Calculations on L21 InMnCu2 with r²SCAN yield a total magnetic moment per atom of 1.00 μB per atom. Experiment gives InMnCu2 (Fm-3m) a saturation moment per atom of 1 μB (moment per Mn).
With r²SCAN+U, we obtain for NiFeO5P (Pnma, No. 62) a total magnetic moment per atom of 0.00 μB per atom.
With HSE06, we obtain for CePd2In (P63/mmc) a total magnetic moment per atom of 0.19 μB per atom.
With PBEsol+SOC, we obtain for MoNiO3 (R-3, No. 148) ((0001) biaxial strain, ε = +2%) a total magnetic moment per atom of 0.20 μB per atom.